According to r²SCAN+SOC, Ag2Rh3IrCa4 in No. 8 has a DOS within ~0.4 eV of EF of 0.623 states/eV per atom and an alloy formation enthalpy from the Immm parent compounds Ca2Rh2Ag and Ca2Ir2Ag of 7.701 meV/atom.
At the rMS-RPBEl level, MnGa4 in Im-3m shows a DOS within ~0.4 eV of EF of 0.267 states/eV per atom and a largest on-site spin moment of 1.575 μ_B. In the lab, it shows an ordered moment of 0.8 μB (cubic PtHg4 type, for Mn, 1.5 K, neutron powder diffraction).
According to PBEsol, CsCl-type CoSi (magnetic moments reversed on every other (001) plane) has a DOS within ~0.4 eV of EF of 0.667 states/eV per atom, a largest on-site spin moment of 0.001 μ_B and a relative energy (reference: run with ferromagnetic initial moments) of 0.53 meV per Co atom.
At the HSE06 level, Re substituting for Si in Nb3Si2 in P4/mbm (1 in 12) shows a DOS within ~0.4 eV of EF of 0.401 states/eV per atom.
At the PBEsol level, Zr2CrWTa4C8 in P-1 (+3% biaxial strain in the (001) plane, other dimensions held) shows a DOS within ~0.4 eV of EF of 0.367 states/eV per atom, a spin polarisation in the vicinity of the Fermi level of 3.87 %, a largest on-site spin moment of 2.017 μ_B, an energy relative to the unstrained structure of 42.67 meV/atom and a mean in-plane stress σ∥ (positive = tensile) of 19.20 GPa.
At the LDA level, BiSn4Te5 in No. 87 shows a DOS within ~0.4 eV of EF of 0.397 states/eV per atom.
At the PBEsol level, RuMo7N8 in No. 156 shows a DOS within ~0.4 eV of EF of 0.392 states/eV per atom.
At the OFR2 level, a Cu substitutional on Zn (CuZn) in Zn2CoLa6 in No. 189 (1-in-6 replacement) shows a DOS within ~0.4 eV of EF of 1.232 states/eV per atom.
At the r2SCAN level, Al2PtRh2IrMn2 in No. 115 (P-4m2 site ordering, fraction of unlike pairs = 100%) shows a DOS within ~0.4 eV of EF of 0.237 states/eV per atom, a spin polarisation in the vicinity of the Fermi level of 54.79 % and a largest on-site spin moment of 3.917 μ_B.
According to r2SCAN, AuPd2NbMg2 in No. 139 has a DOS within ~0.4 eV of EF of 0.461 states/eV per atom, a maximum zone-centre vibrational frequency of the computational cell of 334.9 cm^-1 and an alloy formation enthalpy from the P4/mmm parent compounds Mg2NbPd3 and Mg2NbAu3 of 2.400 meV/atom.
At the HSE03 level, Fe2As in No. 129 shows a DOS within ~0.4 eV of EF of 0.435 states/eV per atom, a spin polarisation in the vicinity of the Fermi level of -38.66 % and a largest on-site spin moment of 3.185 μ_B. When it is measured, the ordered moment is 2.05 μB (for Fe, 290 K, Fe II site).
At the MVS level, B19′ TiNi shows a DOS within ~0.4 eV of EF of 0.787 states/eV per atom.
At the PBEsol level, Ni2GaS3 in Cm (Imm2 order) shows a DOS within ~0.4 eV of EF of 0.798 states/eV per atom and a ΔE relative to the Cc configuration of 6.040 meV/atom.
At the r2SCAN level, VMn3Ag3S8 in No. 166 (constrained to the Ag3Mn3VSe8 lattice) shows a DOS within ~0.4 eV of EF of 0.366 states/eV per atom, a spin polarisation in the vicinity of the Fermi level of 97.62 % and a largest on-site spin moment of 4.100 μ_B.
According to PBEsol, a Sb substitutional on Ru (SbRu) (site 2 of 2) in 6H-RuBaO3 in No. 194 (1-in-6 replacement) has a DOS within ~0.4 eV of EF of 0.596 states/eV per atom.
At the PBEsol level, W3V8Hf in No. 156 shows a DOS within ~0.4 eV of EF of 0.723 states/eV per atom.
At the AM05 level, HfTiTa2Ge2 in P4mm shows a DOS within ~0.4 eV of EF of 0.503 states/eV per atom.
At the r2SCAN level, a neutral Al-site vacancy (VAl) (next to 4 Rh and 4 Ru) in Al3RhRu2 in No. 123 (24-atom supercell) shows a DOS within ~0.4 eV of EF of 0.704 states/eV per atom.
According to r2SCAN, a neutral Zn-site vacancy (VZn) (next to 8 La, 2 Pt and 4 Zn) in Zn5PtLa6 in No. 12 (36-atom supercell) has a DOS within ~0.4 eV of EF of 0.834 states/eV per atom.
At the PBEsol level, CrV2Nb in No. 12 shows a DOS within ~0.4 eV of EF of 1.199 states/eV per atom, a shear modulus (VRH average) of 31.10 GPa, a Hill-averaged Young's modulus of 88.82 GPa, an alloy formation enthalpy from the Immm parent compounds V3Cr and Nb3Cr of 36.81 meV/atom, a νH of 0.428 and a vL (polycrystal) of 5.745 km/s.
At the LDA+U level, CuSbF6 in No. 156 shows a DOS within ~0.4 eV of EF of 0.200 states/eV per atom, a spin polarisation in the vicinity of the Fermi level of -21.74 % and a largest on-site spin moment of 0.680 μ_B.
According to r2SCAN, an As substitutional on O (AsO) (site 2 of 3) in CaTi2O4-type Fe3O4 (1-in-24 replacement) (remark: doubtful: the cells may differ in a second way, such as a distortion that only some of them made, so their differences needn't come from the stated change) has a DOS within ~0.4 eV of EF of 0.358 states/eV per atom, a spin polarisation in the vicinity of the Fermi level of 11.18 % and a total spin magnetic moment of the cell of 2.208 μ_B.
According to HSE06, Pd3Pt4Ru in No. 139 has a DOS within ~0.4 eV of EF of 1.043 states/eV per atom.
At the TPSS level, AlGa2P2As in No. 69 shows a DOS within ~0.4 eV of EF of 0.430 states/eV per atom.